Simulation summary

With PBEsol, at 300 K with vibrations, we obtain for CrP2 in Cmc21 a volume at 300 K with vibrations by PBEsol of 12.55 Å³ per atom. Calculations on LaHoZn2 in Fm-3m with PBEsol, at 300 K with vibrations yield a volume at 300 K with vibrations by PBEsol of 23.48 Å³ per atom. With PBEsol, at 300 K with vibrations, we obtain for Th3InN in Pm-3m a volume at 300 K with vibrations by PBEsol of 24.39 Å³ per atom. With PBEsol, at 300 K with vibrations, we obtain for LiW2O6 in Immm a volume at 300 K with vibrations by PBEsol of 11.67 Å³ per atom. With PBEsol, at 300 K with vibrations, we obtain for CaPtSi3 in I4mm a volume at 300 K with vibrations by PBEsol of 17.58 Å³ per atom. With PBEsol, at 300 K with vibrations, we obtain for AlB2-type ZrB2 a volume at 300 K with vibrations by PBEsol of 10.17 Å³ per atom. When it is measured, the volume is 10.18 Å³/atom (diffraction).